Calculated properties

Within r2SCAN, In5Sc4Sr in No. 123 is found to have a calculated E_gap of 0.0 eV.
BaCoNbO5 in C2/c was studied in r2SCAN+U, where its magnetic moment equals 0.0 Bohr magnetons per atom.
Ag8Se2Te in No. 8 was studied in r2SCAN, where its EFG tensor eigenvalue Vzz for Te equals -8.54 ×10²¹ V/m², its asymmetry parameter of the electric field gradient at Te equals 0.75, its EFG tensor eigenvalue Vzz for Se equals 13.1 ×10²¹ V/m² and its asymmetry parameter of the electric field gradient at Se equals 0.94.
HgMg2S4Zn in No. 121 was studied in r2SCAN, where its Zn NQCC (absolute value) equals 2.27 MHz, its max. NQR freq. (Zn) equals 0.682 MHz, its EFG tensor eigenvalue Vzz for S equals 5.53 ×10²¹ V/m², its asymmetry parameter of the electric field gradient at S equals 0.76, its S NQCC (absolute value) equals 9.28 MHz and its max. NQR freq. (S) equals 5.07 MHz.
Within r2SCAN+rVV10, MoNbTe4 in No. 6 is found to have a Bader volume averaged over Nb sites of 15.5 Å^3, a Bader volume averaged over Mo sites of 16.7 Å^3 and a Bader volume averaged over Te sites of 31.3 Å^3.
Within SevenNet-l3i5 (machine-learned potential), Co substituting for Pd (site 4 of 4) in Fe2Pd9Bi in P4/mmm (1 in 18) is found to have a substitution energy of 0.6 eV.
Within r2SCAN, Sr2Ru7B8 in P42/m is found to have an EFG tensor eigenvalue Vzz for Sr of 11.2 ×10²¹ V/m², an asymmetry parameter of the electric field gradient at Sr of 0.29, a Sr NQCC (absolute value) of 82.4 MHz and a max. NQR freq. (Sr) of 13.6 MHz.
Within r2SCAN, Al5Cu4La2 in No. 69 is found to have a real part of the relative permittivity at 633 nm of -0.75 and an imaginary part of the dielectric constant at a wavelength of 633 nm of 26.
In the lab, Fe6Ge6Zr (P6/mmm) shows an ordered moment of 1.96 μB (for Fe, 2 K, powder neutron diffraction). Within r2SCAN, Fe6Ge6Zr in No. 71 is found to have a largest sphere-integrated spin magnetic moment of 2.52 μB and an E(best non-AM order) − E(best AM order) of -165 meV per magnetic atom.
Holes in BaHfN2 in No. 129 was studied in HSE06+SOC, where its thermoelectric power (TEP) at 900 K with doping of 1e+18 per cubic centimetre equals 753 uV/K, its thermoelectric power (TEP) at 900 K with doping of 1e+19 per cubic centimetre equals 555 uV/K, its thermoelectric power (TEP) at 900 K with doping of 1e+20 per cubic centimetre equals 359 uV/K and its thermoelectric power (TEP) at 900 K with doping of 1e+21 per cubic centimetre equals 176 uV/K.
BaIn2As2O7 in R32 was studied in r2SCAN (remark: has imaginary modes; without LO-TO splitting), where its highest-frequency Γ mode without LO–TO splitting equals 867 cm⁻¹.
a F4O5Sr3Ti2(0 0 1) slab in No. 139 (top layer half a plane of F, then Sr, from the bulk band edges) was studied in r2SCAN, where its surface electron affinity equals 5.2 eV.
Within r2SCAN, Sr2TaNb4O9 in P4/mmm is found to have a reflectivity at 450 nm of 23 %, a reflectivity at 550 nm of 39 %, a reflectivity at 633 nm of 31 % and a reflectivity at 650 nm of 31 %.
Al7Au3Tm in No. 167 was studied in r2SCAN, where its N(EF) including spin-orbit coupling equals 0.18 per eV per atom.
Within r2SCAN, CsF8Hg2 in No. 71 is found to have a density of states at the Fermi level of 0.20 per eV per atom.
Within r2SCAN+rVV10, Cl8Pa2Tl in No. 2 is found to have a maximum ρλ over the transport axes of 957 ×10⁻¹⁶ Ω m² and a current spin polarization of 100 %.
Within r2SCAN with HSE06 band edges, O-site C in Gd2S3-type yttrium oxide (4c site (0.13, 0.25, 0.78), most favorable growth conditions for this defect) (remark: further charges may be stable) is found to have an E_f(q = +4, EF = E_VBM) of -6.64 eV, an E_f(q = +3, EF = E_VBM) of -4.30 eV, an E_f(q = +2, EF = E_VBM) of -2.05 eV, an E_f(q = +1, EF = E_VBM) of 0.18 eV, an E_f(q = 0, EF = E_VBM) of 3.00 eV and an E_f(q = -1, EF = E_VBM) of 6.15 eV.
Within r2SCAN, LaAu2Ge2 in P4/nmm is found to have a bare plasma frequency ωpl of 4.29 eV, an rms Fermi velocity ⟨v_F²⟩^(1/2) of 6.99 ×10⁵ m/s, a bulk resistivity × electron mean free path of 20.4 ×10⁻¹⁶ Ω m², a plasma frequency along the direction where it is lowest of 3.31 eV, a maximum plasma frequency of 4.70 eV and a ρ × λ (best axis) of 17.0 ×10⁻¹⁶ Ω m².
SnGeF6 in Fm-3m was studied in r2SCAN shifted to the HSE06 gap, where its static index of refraction (electronic only) equals 1.52, its high-frequency relative permittivity equals 2.32, its n at 589 nm equals 1.55, its Abbe no. equals 28, its direct absorption onset at α = 1 μm⁻¹ equals 5.46 eV and its calculated absorption edge offset above Eg equals 0.53 eV.
spinel magnesium indium selenide was studied in LDA (remark: doubtful: it includes the strain energy of another functional's geometry), where its ΔEf equals -0.7 eV/atom.
BaO5Zr2 in No. 12 was studied in r2SCAN, where its magnetic moment equals 0.0 Bohr magnetons per atom.
Rb2TlNiF6 in R-3 was studied in r2SCAN+U, where its energy above the convex hull equals 56 meV atom⁻¹, its ρ_calc equals 5.39 g/cm³ and its E_form (SOC) equals -2.476 eV/atom.
Au3Ba2Bi4Zn in No. 115 was studied in r2SCAN+rVV10, where its bare plasma frequency ωpl equals 3.52 eV, its rms Fermi velocity ⟨v_F²⟩^(1/2) equals 7.57 ×10⁵ m/s, its bulk resistivity × electron mean free path equals 33.2 ×10⁻¹⁶ Ω m², its plasma frequency along the direction where it is lowest equals 1.35 eV, its maximum plasma frequency equals 4.20 eV and its ρ × λ (best axis) equals 24.0 ×10⁻¹⁶ Ω m².
Within PBEsol, KRbS5 in No. 8 (in the unit cell of RbKSe5) is found to have a harmonic average of the effective mass of holes over crystal directions of 0.918 m0.